Calculated properties

Compound & Space group & System & Theory & Remark & Result & expt. \\
\hline
CsRb2Br3 & P-3m1 & - & LDA & - & single-crystal elastic constant C13 16.47 GPa; single-crystal elastic constant C33 22.97 GPa; single-crystal elastic constant C44 15.15 GPa; VRH Poisson's ratio 0.321; polycrystalline longitudinal elastic wave velocity v$_{l}$ 2.727 km/s; isotropic aggregate V$_{S}$ 1.400 km/s & - \\
TiCrGaC & P-6m2 & - & r²SCAN + SOC & - & spin contribution to the magnetization 0.40 T & - \\
VZr$_{2}$Te$_{6}$ & C2/m, #12 & free-standing 2D crystal, number of layers: 1 & r²SCAN+rVV10 & - & net spin moment 0.19 μ_B/atom & - \\
Ag$_{2}$LaF$_{6}$(001) surface & C2/m, #12 & Ag-terminated, with F beneath & r2SCAN & - & surface relaxation Δz of the outer Ag atoms (relative to the slab center, outward positive) -0.72 Å & - \\
Ta3NbSi2 & Fmm2 & (100) surface & r2SCAN & - & surface formation energy 2.74 J m-2 & - \\
GaMnCrN & P$\bar{3}$m1, #164 & - & r2SCAN & - & average Bader charge of Cr 1.06 e; average Bader charge of Mn 0.95 e; average Bader charge of Ga -0.44 e; average Bader charge of N -1.56 e & - \\
CdNi$_{2}$Sr & Pmma, #51 & - & PBEsol & - & net spin moment 0.00 μ_B/atom & - \\
Hf3Ru4Ge & Pmmm & - & r2SCAN & - & reflectance at 450 nm 49 %; reflectance at 550 nm 48 %; reflectance at 633 nm 49 %; reflectance at 650 nm 49 % & - \\
Zr2Cu & I4/mmm & - & r2SCAN & - & ΔV$_{ZP}$/V$_{static}$ 0.27 % of volume; 300 K volume 19.48 Å³/atom; ρ(300 K) 6.99 g/cm3; bulk modulus without zero-point or thermal effects 113 GPa; bulk modulus of elasticity at 0 K 112 GPa; bulk modulus of elasticity at room temperature 110 GPa & volume = 19.33 Å³/atom (diffraction) \\
Ga$_{3}$IrTi$_{2}$ & R$\bar{3}$m, #166 & - & r2SCAN & - & mean density of states in a window of roughly ±0.2 eV centred on E$_{F}$ 0.603 states/eV per atom & - \\
trisodium hexachlororhodate & P$\bar{3}$1c, #163 & holes & r²SCAN + SOC & The holes are so heavy that they may hop rather than move in bands, which the calculation assumes & peak thermoelectric power factor per relaxation time at room temperature 3.8 ×10¹⁰ W/(m K² s); peak thermoelectric power factor per relaxation time at 600 K 3.2 ×10¹⁰ W/(m K² s); peak thermoelectric power factor per relaxation time at 900 K 3.3 ×10¹⁰ W/(m K² s) & - \\
SnCrMn$_{2}$ & F$\bar{4}$3m, #216 & - & PET-OMat-S (machine-learned potential) & - & lowest optical phonon frequency at Γ (imaginary shown as negative) 158.3 1/cm & - \\
Ga$_{2}$Sr$_{3}$Ge$_{2}$ & Immm, #71 & - & r2SCAN & - & fraction of daylight transmitted by a 10-nm-thick film 28 %; energy width ΔE of the hyperbolic window 0.51 eV; avg. Im ε$_{inter}$ for λ from 800 to 2500 nm 8.1 & - \\
Al$_{3}$AgMn$_{2}$ & P4/mmm, #123 & uniaxially strained by -3% along [001] & PBEsol & - & mean ε$_{trans}$ 1.069 % & - \\
YNiAl4 & P21/m & neutral Ni vacancy, 24-atom cell & r2SCAN & - & mean density of states in a window of roughly ±0.4 eV centred on E$_{F}$ 0.317 states/eV per atom & - \\
Ba$_{0.5}$Ca$_{0.5}$Hf$_{0.25}$Sn$_{0.75}$O$_{3}$/BaGeO$_{3}$ heterostructure on a (001) KNbO$_{3}$ substrate & - & - & a dielectric-dependent hybrid + SOC & this method failed a lab check: barrier for electrons & CBO (BaGeO$_{3}$ − Ba$_{0.5}$Ca$_{0.5}$Hf$_{0.25}$Sn$_{0.75}$O$_{3}$) -2.75 eV & - \\
Al$_{2}$Zn$_{9}$Y & I4$_{1}$/amd, #141 & - & r2SCAN & - & enthalpy of formation -0.18 eV per atom & - \\
Fr2NaTlF6 & Fm-3m & - & r2SCAN & - & ΔE$_{hull}$ 0.0 meV/atom; mass per unit volume 6.94 g/cm3; heat of formation with spin-orbit effects included -2.636 eV per atom & - \\
Sn$_{3}$Rh$_{2}$La$_{2}$ & C2/m, #12 & - & r2SCAN & - & elastic constant C$_{11}$ 132 GPa; elastic constant C$_{12}$ 69.2 GPa; elastic constant C$_{13}$ 63.0 GPa; elastic constant C$_{22}$ 144 GPa; elastic constant C$_{23}$ 80.0 GPa; elastic constant C$_{33}$ 122 GPa & - \\
MnTeSe$_{4}$ & C2/m, #12 & - & r²SCAN+rVV10 & - & DOS at the Fermi level 0.23 per eV per atom & - \\
Ta$_{2}$TiSe$_{4}$S$_{2}$ & P3m1, #156 & - & r²SCAN+rVV10 & - & mass per unit volume 6.62 g/cm3 & - \\
amorphous 75.4In$_{2}$O$_{3}$-24.6SnO$_{2}$ (mol%) & - & - & r²SCAN+rVV10 & a learned potential made the glass & mass density ρ$_{m}$ 6.897 g/cm3; Young's modulus 112.385 GPa; mean cationic coordination number ⟨CN⟩ 5.776; average bond length 2.156 Å; ΔE$_{f}$ -1.782 eV per atom & - \\
Al$_{3}$PdMn$_{2}$ & P4/mmm, #123 & - & r2SCAN & - & d ln μ/d ln V of the magnetic moment μ 1.47; bulk modulus −V(∂P/∂V) 102 GPa & - \\
NaLiCuPS4 & I-4 & +0.8% biaxial strain in the (001) plane & HISS & - & calculated energy band gap 3.64 eV & - \\